Computed values

We ran DFT-r2SCAN on VRuAs in Pnma and found that its calculated band gap is 0.0 eV.
We ran DFT-HSE06 on CdRuO₄ in No. 13 and found that its calculated band gap is 1.2 eV.
We ran HSE06+D3(BJ) on C₂H₁₂B₂N₂ in No. 14 and found that its calculated band gap is 7.6 eV.
When MgPt3O6 in C2/m is calculated with DFT-HSE06, the calculated band gap is 2.5 eV.
We ran DFT-HSE06 on Ca₂CuPt₃ in No. 166 and found that its calculated band gap is 0.0 eV.
We ran DFT-HSE06 on BaAgF₄ in No. 15 and found that its calculated band gap is 2.8 eV.
When InAl₄Sb₅ in No. 119 is calculated with DFT-PBEsol, the calculated band gap is 1.0 eV.
When CaY₂O₄ in No. 62 is calculated with DFT-r2SCAN, the calculated band gap is 4.3 eV.
When MgRh2Pt8 in C2/m is calculated with DFT-HSE06, the calculated band gap is 0.0 eV.
We ran DFT-HSE06 on Co₂Se₂BrCl in No. 25 and found that its calculated band gap is 0.5 eV.
We ran TPSSh on cadmium metasilicate (CdSiO₃) in No. 148 and found that its calculated band gap is 3.5 eV. In the lab, CdSiO3 (P21/c) shows a band gap of 5.1 eV (powder, 10 K, synchrotron UV-VUV luminescence excitation edge).
We ran DFT-HSE06 on rubidium cyanate (RbOCN) in No. 57 and found that its calculated band gap is 6.3 eV.